{"compound": "Cu8Ga2Al", "space_group": "C2/m, #12", "method": "r2SCAN", "average volume per atom [Å^3/atom]": 12.2}
{"compound": "TiNbPd", "space_group": "P4/nmm, #129", "method": "r2SCAN", "Drude plasma frequency [eV]": 4.05, "rms band velocity at the Fermi level [×10⁵ m/s]": 3.28, "figure of merit ρ0λ [×10⁻¹⁶ Ω m²]": 11.0, "ωp,min [eV]": 3.22, "max. plasma freq. [eV]": 4.41, "ρ0λ along the best axis [×10⁻¹⁶ Ω m²]": 9.56}
{"compound": "TaNiGe", "space_group": "Pnma", "system": "(100) surface, 6.2 Å film", "method": "r2SCAN+rVV10", "WF [eV]": 4.90}
{"compound": "LaYb4O(BO3)3", "space_group": "Cm, #8", "method": "r2SCAN", "E above hull [meV atom⁻¹]": 54, "cohesive energy of the solid [eV per atom]": 6.41, "crystal density [g/cc]": 7.24, "formation energy with SOC [eV per atom]": -3.119}
{"compound": "tetragonal ZnSnAs2(100)/B3 BeTe(100) heterointerface, lattice match 2", "method": "HSE06", "remark": "not checked against measurements", "VBM of ZnSnAs2 relative to BeTe [eV]": 0.65, "CBM of ZnSnAs2 relative to BeTe [eV]": -1.07}
{"compound": "face-centered cubic Au(100)/rhombohedral NaYS2(10-14) stack, lattice match 2", "method": "r2SCAN+rVV10", "minimum interfacial distance [Å]": 2.59, "interfacial dipole shift [eV]": 1.36}
{"compound": "SrCa2Sn3Te6", "space_group": "C2/m, #12", "method": "r2SCAN+rVV10", "E above hull [meV atom⁻¹]": 58, "cohesive energy of the solid [eV per atom]": 3.72, "crystal density [g/cc]": 5.37, "formation energy with SOC [eV per atom]": -1.053}
{"compound": "cubic YN(100)/cubic Y2Ti2O7(100) stack", "method": "r2SCAN+rVV10", "work of separation [J/m²]": 1.59, "minimum interfacial distance [Å]": 1.97, "interfacial dipole shift [eV]": -2.32}
{"compound": "γ-FeSi2", "system": "(111)-plane biaxial strain: +1.5%", "method": "MS-B86bl", "average volume per atom [Å^3/atom]": 12.9, "expt.": "unstrained FeSi2 (P4/mmm): volume 12.88 Å³/atom (diffraction)"}
{"compound": "BaCa6Mg2", "space_group": "C2/m, #12", "method": "r2SCAN", "resistivity–mean free path product along the worst axis [×10⁻¹⁶ Ω m²]": 24.9, "current spin polarization [%]": -15}
{"compound": "Fe3Co", "space_group": "P-1, #2", "method": "r2SCAN", "resistivity–mean free path product along the worst axis [×10⁻¹⁶ Ω m²]": 12.6, "current spin polarization [%]": 78}
{"compound": "Bi-IV", "space_group": "Cmce, #64", "method": "r2SCAN+rVV10", "Bi 6s PDOS at EF (states/eV/Bi atom)": 0.027, "Bi 6p PDOS at EF (states/eV/Bi atom)": 0.41}